Calculated properties

LT-TbTiGe; DFT-r2SCAN; interband ε2 (3 eV) 12; interband ε2 (5 eV) 8.4
monoclinic Sc4AsP2S in P2/m, monoclinic; DFT-r2SCAN; electrons per atom (filled shells, Sc 3d) 1.8; band centre from the Fermi level (filled shells, Sc 3d) -3.32 eV; electrons per atom (filled shells, As 4s) 1.6; band centre from the Fermi level (filled shells, As 4s) -11.29 eV; electrons per atom (filled shells, As 4p) 4.1; band centre from the Fermi level (filled shells, As 4p) -3.10 eV
monoclinic La2OS2 in P2_1/c, monoclinic; DFT-r2SCAN; energy above hull 0.0 meV/atom; cohesive energy 6.32 eV/atom; density 5.22 g/cm³
tetragonal Sr2Ti2As2OF2 in I4/mmm, tetragonal; DFT-r2SCAN; mean phonon frequency 215 cm-1; Debye temperature of the mean phonon frequency 413 K; widest phonon gap 79 cm-1; zero point energy 40.1 meV/atom; isochoric specific heat at 298 K 0.425 J/(g K)
orthorhombic La2NiO4 in Cmce, orthorhombic; GW (G₀W₀@r²SCAN); calculated least direct gap 3.40 eV; calculated band gap with spin-orbit coupling 3.00 eV; quasiparticle weight at valence top 0.72; quasiparticle weight at conduction bottom 0.80 [measured: optical gap 4.0 eV (for charge-transfer excitations, at an unstated temperature)]
TaNi12Ga3 in P4/mmm; DFT-r2SCAN; net spin moment (with spin-orbit coupling) 1.73 μB per formula unit
tetragonal MgZn4S5 in I-4, tetragonal, temperature: 300; r²SCAN+rVV10; lattice thermal conductivity along c at 300 K by the Boltzmann equation in r2SCAN 20.21 W/(m K)
quaternary Heusler TiVCrAl; hybrid HSE06, quasi-harmonic to first order; mean linear thermal expansion at 300 K by HSE06 9.4 10⁻⁶/K; mean linear thermal expansion from 300 to 1000 K by HSE06 10.2 10⁻⁶/K; mean Grüneisen parameter at 300 K by HSE06 1.38; thermal pressure coefficient at 300 K by HSE06 3.34 MPa/K
rhombohedral Nb2W2O11 in R-3m, rhombohedral; LAK; calculated band gap 2.9 eV
rhombohedral CrGeSe3 in R-3, rhombohedral; r²SCAN+rVV10; calculated least direct gap 1.25 eV
orthorhombic CaLaNi2Si4 in Amm2, orthorhombic, (100) plane strained biaxially by +2%; DFT-PBEsol; volume 17 Å³ per atom
rhombohedral CaCN2 in R-3m, rhombohedral, La_Ca, optimal growth conditions for forming the defect; r²SCAN with HSE06 band edges (remark: further charges may be stable); formation energy with Fermi level in mid gap 0.05 eV
tetragonal Co2Ni4AlGe5 in I4/mmm, tetragonal; DFT-PBEsol; net magnetic moment 0.1 μB per atom
monoclinic LaCl2F in C2/c, monoclinic; DFT-r2SCAN; volume 24 Å³ per atom
orthorhombic ScZrNi in Pnma, orthorhombic; DFT-r2SCAN; nearest neighbours (Zr–Ni) 2.51 Å; nearest neighbours (Sc–Ni) 2.55 Å
orthorhombic LuSeF in Cmcm, orthorhombic; DFT-HSE06; calculated band gap 3.5 eV